Calculations on BaCeBS4 in P21/m with HSE06 yield a calculated least direct gap of 3.27 eV.
Calculations on MgHfB4 in P6/mmm, No. 191 with r2SCAN yield a quadrupole coupling size (Hf) of 1110 MHz, a highest NQR line (Hf) of 238 MHz, a field gradient Vzz (B) of 0.80 ×10²¹ V/m², a field gradient's asymmetry (B) of 0.00, a quadrupole coupling size (B) of 0.784 MHz and a highest NQR line (B) of 0.392 MHz.
With r2SCAN, we obtain for A15 V3Si in Pm-3n, No. 223 a volume of 13 Å³/atom. As measured, it has a volume of 13.03 Å³/atom (diffraction).
With HSE06 + spin-orbit coupling, we obtain for conduction electrons in ordered Sr0.75Ca0.25F2 in I4/mmm, No. 139 a Seebeck coefficient at 600 K (doping 1e+18 per cm³) of -503 μV/K, a Seebeck coefficient at 600 K (doping 1e+19 per cm³) of -307 μV/K and a Seebeck coefficient at 600 K (doping 1e+20 per cm³) of -130 μV/K.
Calculations on TiNiAl3 in P3m1, No. 156 (at the lattice parameters of TiAgAl3) with r2SCAN yield a density of states within about 0.2 eV of the Fermi level of 0.719 states/eV per atom.
With optB88-vdW, we obtain for La2NiPd3As4 in C222 (remark: doubtful: it includes the strain energy of another functional's geometry) a formation energy of -0.8 eV/atom.
Calculations on Ca2CrN3 in P-1, No. 2 (temperature: 300 K) with r2SCAN yield a frequency below which heat is carried (50%) of 87 cm-1 and a frequency below which heat is carried (90%) of 232 cm-1.
Calculations on ordered Sc0.4Ga0.6N in Imm2, No. 44 with HSE06 yield a volume of 13 Å³/atom.
With r2SCAN + spin-orbit coupling, we obtain for p-type carriers in Ti3O3N2 in Cmcm, No. 63 a highest power factor over relaxation time (300 K) of 3.7 ×10¹⁰ W/(m K² s), a highest power factor over relaxation time (600 K) of 11 ×10¹⁰ W/(m K² s) and a highest power factor over relaxation time (900 K) of 25 ×10¹⁰ W/(m K² s).
Calculations on ordered Sr0.5Ca0.5MoO4 in I-4m2, No. 119 with r2SCAN yield a field gradient Vzz (Sr) of 5.59 ×10²¹ V/m², a field gradient's asymmetry (Sr) of 0.00, a quadrupole coupling size (Sr) of 41.2 MHz, a highest NQR line (Sr) of 6.87 MHz, a field gradient Vzz (Ca) of 1.69 ×10²¹ V/m² and a field gradient's asymmetry (Ca) of 0.00.
With r2SCAN, we obtain for Na4P3 in Cmcm, No. 63 an elastic constant (C44) of 19.3 GPa, an elastic constant (C55) of 22.6 GPa and an elastic constant (C66) of 24.4 GPa.
Calculations on SrNi4Si6 in I-42m with r2SCAN yield a states at the Fermi level of 0.34 per eV per atom.
With LDA, we obtain for Sr2SbBr in I41/amd, No. 141 a volume of 33 Å³/atom.
With r2SCAN, we obtain for SrRu2Si2 in I4/mmm, No. 139 an electrons per atom (filled shells, Ru 4d) of 7.7, a band centre from the Fermi level (filled shells, Ru 4d) of -2.43 eV, an electrons per atom (filled shells, Si 3p) of 2.8 and a band centre from the Fermi level (filled shells, Si 3p) of -3.29 eV.
Calculations on Si vacancy in Ag2CdSiS4 in Pmn21 with HSE06 (remark: further charges may be stable) yield a transition level above valence band (-2/-3) of 1.93 eV, a transition level below conduction band (-2/-3) of 0.28 eV, a transition level above valence band (-3/-4) of 1.96 eV and a transition level below conduction band (-3/-4) of 0.24 eV.
Calculations on HfSnS4 in P-3m1, No. 164 with rVV10 yield a calculated smallest direct gap of 1.562 eV.
With r2SCAN, we obtain for TlAgV2O6 in C2/c, No. 15 a strongest infrared line of 670 cm-1, a strongest infrared line's intensity of 3530 km/mol, a total infrared intensity of 8255 km/mol and a highest polar longitudinal frequency of 961 cm-1.
Calculations on cubic CoGa(110)/hexagonal CdSe(11-20) with r2SCAN+rVV10 yield a shortest distance across of 2.44 Å and an interface dipole of 0.46 eV.
With r2SCAN+rVV10 shifted to the HSE06 gap, we obtain for C6H24N4O8 in P-1 an onset of direct absorption at 1 per μm of 6.25 eV, a calculated onset above band gap of 0.07 eV, an onset of direct absorption at 10 per μm of 8.29 eV, a direct absorption at 589 nm of 0.00 per μm and an efficiency of an ideal solar cell 0.5 μm thick by direct absorption of 0.0 %.
Calculations on Co5CuGa6 in P2/m with r2SCAN yield an electrons per atom (filled shells, Ga 4p) of 2.4 and a band centre from the Fermi level (filled shells, Ga 4p) of -4.75 eV.
With vdW-DF2, we obtain for Ga2BNP2 in Cm, No. 8 a formation energy of -0.2 eV/atom.
With r2SCAN, we obtain for Cu at infinite dilution in YNi4As2 in P42/mnm, No. 136 (remark: it replaces Ni; with a chemical potential of 0.0 eV for the replaced atom) a heat of solution from its element of 0.31 eV.
With r2SCAN+rVV10 with HSE06 band edges, we obtain for P vacancy in Sr2ZnP2 in Ibam (remark: further charges may be stable) a zero phonon line (electron capture at charge +2) of 1.14 eV, a relaxation energy (electron capture at charge +2) of 0.44 eV, a mean phonon energy (electron capture at charge +2) of 20 meV, a lower bound on the Huang Rhys factor (electron capture at charge +2) of 22.2, a classical barrier to nonradiative capture (electron capture at charge +2) of 0.28 eV and an emission peak if radiative (electron capture at charge +2) of 0.70 eV.
With r2SCAN+U, we obtain for Ca2NiTe4O10Cl2 in P-1 an effective density of valence states at 300 K of 3.4e+20 per cm³, a distance to the next valence band of its spin of 0.18 eV and a distance to the valence top of the other spin of 0.20 eV.
With r2SCAN+rVV10, we obtain for TlSbO2 in C2/c, No. 15 an energy above hull of 10 meV/atom, a cohesive energy of 3.93 eV/atom, a density of 7.47 g/cm³ and a formation energy with spin-orbit coupling of -1.169 eV/atom.
With r2SCAN, we obtain for NiRhSn4 in I4/mcm, No. 140 an electrons per atom (filled shells, Ni 3d) of 9.0, a band centre from the Fermi level (filled shells, Ni 3d) of -1.79 eV, an electrons per atom (filled shells, Rh 4d) of 8.5, a band centre from the Fermi level (filled shells, Rh 4d) of -3.09 eV, an electrons per atom (filled shells, Sn 5s) of 1.4 and a band centre from the Fermi level (filled shells, Sn 5s) of -7.62 eV.
Calculations on Mg3Rh3Sn in R-3m with r2SCAN yield a formation energy of -0.6 eV/atom.
Calculations on Si3GeS8 in P1 with rVV10 yield an electron effective mass of 0.91 m_e.
Calculations on Ca2MnAg3Ge4 in C222, No. 21 with PBEsol yield a volume of 19 Å³/atom.
Calculations on Ca2Cu3AgAl4 in P-4m2, No. 115 with r2SCAN yield an elastic constant (C11) of 108 GPa, an elastic constant (C12) of 50.4 GPa, an elastic constant (C13) of 65.5 GPa, an elastic constant (C33) of 106 GPa, an elastic constant (C44) of 33.9 GPa and an elastic constant (C66) of 35.5 GPa.
Calculations on BaMn2SbAs in I4mm, No. 107 with r2SCAN (remark: not the ground state; doubtful: it relaxed to a cell whose proportions differ from the given one's by over 8%) yield a formation energy of -0.7 eV/atom.
With r2SCAN shifted to the HSE06 gap, we obtain for FeAsP in Pmn21 a refractive index at 589 nm (along a) of 4.49, a refractive index at 589 nm (along b) of 5.35 and a refractive index at 589 nm (along c) of 4.78.